DFT results

Task: estimate the r2SCAN+rVV10 with HSE06 band edges result for antisite selenium on the molybdenum sublattice in Mo1 Se16 W7 (P-6m2, #187) (under the most favorable growth conditions for the defect).
Answer: formation energy with Fermi level at valence band top (charge +1) 2.83 eV, formation energy with Fermi level at valence band top (charge 0) 2.91 eV, formation energy with Fermi level at valence band top (charge -1) 3.79 eV and formation energy with Fermi level at valence band top (charge -2) 5.14 eV

Q: What does r2SCAN+rVV10 give for a (103)-oriented surface of BiCuOTe (bismuth copper oxytelluride) (P4/nmm, #129)?
A: The surface energy is 0.64 J/m2.

Q: What does PET-OMat-S (machine-learned potential) give for ZrCuGa5 (P4/mmm)?
A: The bulk modulus is 86 GPa.

Task: estimate the r2SCAN+SOC result for negative charge carriers (e⁻) in Ag1 B1 Se2 (C2/c, #15).
Answer: Seebeck coefficient at 600 K (doping 1e+18 per cm³) -658 μV/K, Seebeck coefficient at 600 K (doping 1e+19 per cm³) -460 μV/K, Seebeck coefficient at 600 K (doping 1e+20 per cm³) -267 μV/K and Seebeck coefficient at 600 K (doping 1e+21 per cm³) -109 μV/K

Task: estimate the HSE06 result for Ba2 P1 (Fm-3m, #225).
Answer: calculated band gap 0.00 eV

Q: What does r²SCAN give for CuMnSnS4 (Imma)?
A: The mean Bader basin volume (Cu) is 14.2 Å³, the mean Bader basin volume (Mn) is 10.3 Å³, the mean Bader basin volume (Sn) is 14.4 Å³ and the mean Bader basin volume (S) is 24.0 Å³.

Q: What does r2SCAN+U give for Ba1 Fe1 Nb1 O6 Pb1 (Aem2, #39)?
A: The formation energy is -2.48 eV/atom.

Q: What does r2SCAN+SOC give for La4 N5 Y1 (I4, #79) (remark: The undoped crystal's own electrons and holes change the coefficient by 10 μV/K or more up to 10¹⁹ per cm³ at 600 K and up to 10²⁰ at 900 K, and the second set's often at heavier doping and lower temperature too. Those values, of which some even have their sign reversed, hang on the gap, and on giving electrons and holes the same relaxation time. r2SCAN usually makes a gap too narrow. HSE06 gives these bands a gap of 0.92 eV)?
A: The undoped Seebeck coefficient (a, 300 K) is -540 μV/K, the undoped Seebeck coefficient (a, 600 K) is -295 μV/K, the undoped Seebeck coefficient (a, 900 K) is -218 μV/K, the undoped Seebeck coefficient (c, 300 K) is 542 μV/K, the undoped Seebeck coefficient (c, 600 K) is 341 μV/K and the undoped Seebeck coefficient (c, 900 K) is 263 μV/K.

Task: estimate the SevenNet-l3i5+D3(BJ) (machine-learned potential) result for AlAsO4 (C2221).
Answer: volume 14.7 Å³/atom
In experiments on AlAsO4 (P3121), the volume is 13.63 Å³/atom (293 K, diffraction).

Task: estimate the HSE06+SOC result for negative charge carriers (e⁻) in anti-bixbyite magnesium nitride.
Answer: Seebeck coefficient at 300 K (doping 1e+18 per cm³) -298 μV/K, Seebeck coefficient at 300 K (doping 1e+19 per cm³) -124 μV/K and Seebeck coefficient at 300 K (doping 1e+20 per cm³) -32 μV/K

Q: What does MS2 give for Cu4 Pt1 (C2/m, #12)?
A: The density of states within about 0.2 eV of the Fermi level is 0.338 states/eV per atom.

Task: estimate the HSE06 result for Cs1 F6 Mo1 Zn1 (Imma, #74).
Answer: calculated band gap 3.93 eV

Q: What does r²SCAN give for Ni4SnAs3 (Imm2)?
A: The volume is 14.7 Å³/atom.

Q: What does r²SCAN give for Al1 Pt2 Rh1 Zn2 Zr3 (Amm2, #38)?
A: The nearest neighbours (Rh–Al) is 2.49 Å, the nearest neighbours (Rh–Zn) is 2.60 Å, the nearest neighbours (Pt–Al) is 2.66 Å and the nearest neighbours (Zr–Pt) is 2.80 Å.

Q: What does HSE06 give for a substitutional carbon impurity at the sulfur site in 2H-tungsten disulphide (P63/mmc, #194) (remark: further charges may be stable)?
A: The zero phonon line (electron capture at charge 0) is 0.87 eV, the relaxation energy (electron capture at charge 0) is 0.08 eV, the mean phonon energy (electron capture at charge 0) is 65 meV, the lower bound on the Huang Rhys factor (electron capture at charge 0) is 1.3, the classical barrier to nonradiative capture (electron capture at charge 0) is 1.88 eV and the emission peak if radiative (electron capture at charge 0) is 0.79 eV.

Task: estimate the HSE06 result for P_{i} migration in bixbyite scandium(III) oxide (Ia-3, #206) (q = -1).
Answer: migration barrier (in all three dimensions) 1.22 eV

Task: estimate the optB88-vdW result for Al1 Ga2 N4 Sc1 (Pmm2, #25) (+3% [100] uniaxial strain).
Answer: calculated smallest direct gap 2.753 eV

Q: What does SCAN0 give for Ba2CuNiO4 (C2/m)?
A: The calculated band gap is 4.12 eV.

Task: estimate the r2SCAN+rVV10 result for HfPdSn(100) (F-43m) grown on PbClF(001) (P4/nmm).
Answer: work of separation 0.63 J/m², shortest distance across 2.45 Å and interface dipole -0.51 eV

Q: What does r2SCAN+rVV10 give for ML Sb2Te3 on a VS2 electrode?
A: The unrelaxed work of separation is 0.312 J/m², the spacing is 3.29 Å, the work function of the contact is 5.68 eV and the change of vacuum level on adding the sheet is -0.726 eV.

Q: What does r²SCAN give for the (100) surface of CoNi8 (I4/mmm) (ending in half a plane of CoNi2 over 3 Ni)?
A: The tensile surface stress averaged over directions is 2.1 N/m.

Q: What does PET-OMat-S (machine-learned potential) give for Bi3 Sb1 Y4 (Cmmm, #65)?
A: The volume is 31.4 Å³/atom.

Task: estimate the r2SCAN with HSE06 band edges result for Ca vacancy in Ca4NiO6 (R-3c) (site 6a at 0 0 0.25) (remark: further charges may be stable).
Answer: unpaired electrons (charge +2) 0.00, unpaired electrons (charge 0) 0.00, unpaired electrons (charge -1) 1 and unpaired electrons (charge -2) 0.00

Task: estimate the r²SCAN result for K4P2O6·4H2O (Cc, #9).
Answer: electron mass (at 19° from the normal to the ab plane) 0.63 m_e, electron mass (at 19° from a) 0.68 m_e and electron mass (along b) 0.97 m_e

Q: What does r²SCAN give for C3 Cl2 La3 (P21/c, #14)?
A: The plasma frequency is 2.18 eV, the rms Fermi velocity is 3.49 ×10⁵ m/s, the resistivity times mean free path is 42.4 ×10⁻¹⁶ Ω m², the lowest plasma frequency is 0.41 eV, the highest plasma frequency is 3.39 eV and the resistivity times mean free path along best axis is 18.8 ×10⁻¹⁶ Ω m².

Task: estimate the r²SCAN result for Cu3 Ga1 Pd4 (I4/mmm, #139).
Answer: shear modulus 48.9 GPa, Young's modulus 134 GPa, Poisson ratio 0.37, density 10.6 g/cm³, hydrostatic bulk modulus 175 GPa and universal anisotropy index 5.2

Q: What does HSE06+SOC give for holes in Rh1 S1 Sn1 (P21/c, #14)?
A: The Seebeck coefficient at 900 K (doping 1e+18 per cm³) is 221 μV/K, the Seebeck coefficient at 900 K (doping 1e+19 per cm³) is 295 μV/K, the Seebeck coefficient at 900 K (doping 1e+20 per cm³) is 266 μV/K and the Seebeck coefficient at 900 K (doping 1e+21 per cm³) is 106 μV/K.

Task: estimate the r²SCAN result for Cu2 Pt1 Sc1 (I4/mmm, #139).
Answer: reflectance (450 nm) 52 %, reflectance (550 nm) 48 %, reflectance (633 nm) 44 % and reflectance (650 nm) 44 %

Q: What does HSE06+SOC give for negative charge carriers (e⁻) in In2 O7 P2 (P21/c, #14)?
A: The Seebeck coefficient at 300 K (doping 1e+18 per cm³) is -555 μV/K, the Seebeck coefficient at 300 K (doping 1e+19 per cm³) is -358 μV/K, the Seebeck coefficient at 300 K (doping 1e+20 per cm³) is -174 μV/K and the Seebeck coefficient at 300 K (doping 1e+21 per cm³) is -53 μV/K.

Q: What does HSE06 give for As1 Hf1 Nb1 (P4/nmm, #129)?
A: The calculated band gap is 0.00 eV.

Task: estimate the r2SCAN+U+rVV10 result for Mn2WO7 (C2/m).
Answer: largest atomic moment 2.65 μB, magnetisation 0.00 T and lead of parallel spins over the best other order -5 meV per magnetic atom

Q: What does r2SCAN+rVV10 give for Cu3 Te4 W1 (P-43m, #215)?
A: The unscreened plasma energy of free electrons is 1.77 eV, the lowest plasmon is 16.35 eV, the sunlight absorbed by an opaque piece is 64 %, the daylight through a 10 nm film is 28 % and the mean interband ε2 from 800 to 2500 nm is 3.3.